DFT results

## rhombohedral LaCo6Ni6B6 in R-3m, rhombohedral
r2SCAN results
density ρ: 7.97 g/cm3
ΔE vs. competing phases: 6 meV per atom
cohesive energy of the solid: 5.44 eV per atom
Fermi-level density of states: 0.57 per eV per atom

## VZn3 in P4/mmm, (110) surface
r2SCAN results
surface energy γ: 1.73 J/m^2

## zinc-blende ZnS in F-43m, cubic, at 5 GPa
GW (G₀W₀@PBEsol) results
theoretical band gap: 3.63 eV
measured: ZnS (β, F-43m) at ambient pressure: band gap = 3.6 eV (0 K)

## Be5CN2 in I-4m2
r2SCAN results
density ρ: 2.59 g/cm3
ΔE vs. competing phases: 110 meV per atom
cohesive energy of the solid: 5.28 eV per atom

## NaAuSe in Pnma
r2SCAN+rVV10 results
mean atomic volume: 24.8 Å3/atom

## anatase titanium(IV) oxide, (001) biaxial strain, ε = +2%
PBE results
mean atomic volume: 11.9 Å3/atom
measured: unstrained TiO2 (I41/amd): volume = 11.36 Å³/atom (diffraction)

## rhombohedral Rh8Cu3Sn6 in R-3, rhombohedral
PBEsol results
density ρ: 10.72 g/cm3
Fermi-level density of states: 0.44 per eV per atom

## Cu2CdI4 in C2/m
optB86b-vdW results
net magnetization: 0.00 μ_B/atom

## tetragonal CdSO4 (anhydrous cadmium sulfate) in I41/amd, tetragonal
r2SCAN results
theoretical direct gap E_g^dir: 4.20 eV

## orthorhombic SrNbO2N (strontium niobium oxynitride) in Ima2, orthorhombic
HSE06 results
theoretical band gap: 2.62 eV
measured: SrNbO2N (alloy, I4/mcm): band gap = 1.9 eV (optical absorption edge)

## rhombohedral YVI6 in R3, rhombohedral
r2SCAN+rVV10 results
maximum local magnetic moment: 1.97 Bohr magnetons
saturation magnetic polarisation J_s: 0.08 T

## monoclinic Sr2(CN2)Cl2 in C2/m, monoclinic
r2SCAN results
mean atomic volume: 21.2 Å3/atom
measured: volume = 20.98 Å³/atom (diffraction)